Formula & Space group & System & measured & Theory & Result \\
\hline
Fe$_{6}$RhSi & P4/mmm, tetragonal & - & - & r2SCAN & unscreened free-electron (Drude) plasma energy 5.08 eV; smallest principal Drude plasma energy ħω_p 4.93 eV; lowest volume plasmon energy E$_{p}$ 16.75 eV; localised surface plasmon Q factor (−ε$_{1}$/ε$_{2}$) for 633 nm light 0.31; absorptance averaged over the solar spectrum in the opaque limit 36 %; luminous transmittance of a 10 nm thick film 21 % \\
C$_{14}$H$_{8}$S$_{6}$ & P2$_{1}$/c, monoclinic & - & volume 13.42 Å³/atom (298 K, diffraction) & r2SCAN+D4 & mean atomic volume 12.9 Å³ per atom \\
Ba$_{4}$CoNbO$_{8}$ & Cmmm, orthorhombic & - & - & r2SCAN+U & E$_{hull}$ 0.0 meV per atom; volumetric mass density 6.21 g/cm3 \\
RbAlAsH & P63mc & - & - & r2SCAN & electron band mass 0.41 m_e \\
CaTiO$_{3}$–Na$_{0.5}$K$_{0.5}$TaO$_{3}$ heterointerface grown on AgTaO$_{3}$(001) & - & - & - & a dielectric-dependent hybrid + spin-orbit coupling & valence band lineup (CaTiO3 measured from Na0.5K0.5TaO3) 0.252 eV; computed bandgap of CaTiO$_{3}$ 3.793 eV; computed bandgap of Na0.5K0.5TaO3 3.979 eV \\
CdCl2-type NiCl$_{2}$ & - & - & volume 20.31 Å³/atom (diffraction) & vdW-DF3-opt2 & mean atomic volume 19.2 Å³ per atom \\
Ru$_{2}$IrCo(11$\bar{2}$0) surface & P$\bar{6}$m2, hexagonal & d$_{slab}$ = 6.7 Å & - & r2SCAN & magnetic moment 0.86 μB/atom \\
Cu$_{4}$HgO$_{5}$ & I4/m, tetragonal & - & - & r2SCAN & lowest ω$_{opt}$(Γ) (< 0 if imaginary) -59.83 cm-1 \\